PbF2 in Fm-3m, #225
functional: revPBE+D3
remark: of the electrons alone, at long wavelengths
refractive index: 1.80
birefringence: 0.000
experiment: refractive index 1.8155 (β, at 404.656 nm, 291.65 K)

K2GeAs2 in Ibam, #72
functional: evGW0@r2SCAN
calculated band gap: 2.0 eV

Cu4S3O in I-42m, #121
functional: PBEsol
energy of formation: -0.2 eV per atom

ZrNb3 in Cmcm
functional: r²SCAN
energy of formation: 0.1 eV per atom

NaLiO in P4/nmm, #129
functional: HSE06
calculated band gap: 5.1 eV

BeCdGe2P4 in I-4, #82, at T = 300 K
functional: r²SCAN
cubic forces at classical thermal displacements percent of harmonic: 16
four phonon percent of heat carrying phonons scattering: 7
tunnelling percent of conductivity: 0.00

ordered Mg0.5Hg0.5Se in P3m1, #156, Mg vacancy defect (VMg)
functional: r2SCAN+rVV10 with HSE06 band edges
zero phonon line (electron capture at charge -1): 0.52 eV
relaxation energy (electron capture at charge -1): 0.51 eV
mean phonon energy (electron capture at charge -1): 22 meV
lower bound on the Huang Rhys factor (electron capture at charge -1): 23.5
classical barrier to nonradiative capture (electron capture at charge -1): 0.00 eV

C13H9ClN2O2 in P2_1, #4
functional: r2SCAN+rVV10
mean Bader charge (C): 0.18 e
mean Bader charge (H): 0.15 e
mean Bader charge (O): -1.20 e
mean Bader charge (N): -0.53 e
mean Bader charge (Cl): -0.25 e

Hf2WRu5B2 in P4/mbm, #127
functional: r²SCAN
states at Fermi level with spin-orbit coupling: 0.17 per eV per atom
cohesive energy with spin-orbit coupling: 6.90 eV/atom

SrCuAu2 in R-3m, #166
functional: r²SCAN
unscreened plasma energy of free electrons: 4.90 eV
least unscreened plasma energy over polarisations: 2.79 eV
lowest plasmon: 7.29 eV
plasmonic quality −ε1/ε2 at 633 nm: 1.0
sunlight absorbed by an opaque piece: 38 %
daylight through a 10 nm film: 44 %

orthorhombic LaTaO4, substitutional Rh on the Ta site (RhTa), 25% Rh doping
functional: PBEsol
remark: doubtful
calculated widest gap near the Fermi level: 1.297 eV

MgSc3Zr2N6 in C2/m, #12
functional: r²SCAN
mean Bader charge (Mg): 1.72 e
mean Bader charge (Sc): 1.85 e
mean Bader charge (Zr): 2.21 e
mean Bader charge (N): -1.95 e

epitaxial SrTiO3 deposited on Si(001), with 4 added O atoms
functional: r2SCAN+rVV10
remark: not checked against measurements
electronic permittivity of the film along the normal: 5.49

SrSbNO2 in Ima2, #46
functional: PBEsol
lowest optical phonon at the zone centre (negative if imaginary): -64.92 cm⁻¹

Tl2SiS3 in P-1, S on Tl's site, site 2i at 0.06 0.11 0.17, in the growth that favours it most
functional: r2SCAN+rVV10 with HSE06 band edges
formation energy with Fermi level at valence band top (charge +1): 0.39 eV
formation energy with Fermi level at valence band top (charge -1): 2.27 eV

MgTe in R-3m, #166, -0.5% (0001) biaxial strain
functional: HSE06+D3(BJ)
calculated smallest direct gap: 2.956 eV
experiment: unstrained MgTe (F-43m): band gap 3.6 eV

ZrSn2S2Se4 in Cm, #8, external pressure of 4 GPa
functional: HSE06+D3
volume: 23 Å³ per atom

Ti2RuIr in Fm-3m, #225
functional: r²SCAN
energy of formation: -0.9 eV per atom

Ag4Zn5 in I4/mmm, #139
functional: r²SCAN
electrons per atom (filled shells, Ag 4d): 9.9
band centre from the Fermi level (filled shells, Ag 4d): -5.35 eV
electrons per atom (filled shells, Zn 3d): 10
band centre from the Fermi level (filled shells, Zn 3d): -7.87 eV

Ag2ZnSiSSe3 in Cm, -1.6% biaxial strain in the (100) plane
functional: PET-OMAD-S (machine-learned potential)
lowest optical phonon at the zone centre (negative if imaginary): 42.38 cm⁻¹

Sr2MnHfO6 in C2/m, at 300 K
functional: r2SCAN+U
frequency below which heat is carried in 100 nm grains (50%): 149 cm-1
frequency below which heat is carried in 100 nm grains (90%): 386 cm-1

NaPt4Si4 in I422, (100) surface
functional: RPBE
adsorption energy of C by RPBE: 2.668 eV
adsorption energy of CH3 by RPBE: -0.06 eV
adsorption energy of C less that of CH3 by RPBE: 2.72 eV

CaLa2SiO6 in R-3, #148
functional: HSE06
calculated band gap: 6.0 eV

tetragonal Ru2Ge3, external pressure of 6 GPa
functional: HSE06
change in volume: -2.901 %